monoclinic C6H16Cl2CuN8O2S2 [P2_1/c, monoclinic] | r²SCAN+rVV10 | V/N: 10.2 Å³/atom [lab value: volume = 10.73 Å³/atom (298 K, diffraction)]
Fe2AlGe [Fm-3m] | DFT-r2SCAN | V/N: 11.7 Å³/atom
orthorhombic TaTiCo3Al3 [Pmm2, orthorhombic] | DFT-PBEsol | V/N: 13.4 Å³/atom
trigonal HfTi3C2S2 [P3m1, trigonal] | DFT-r2SCAN | V/N: 13.1 Å³/atom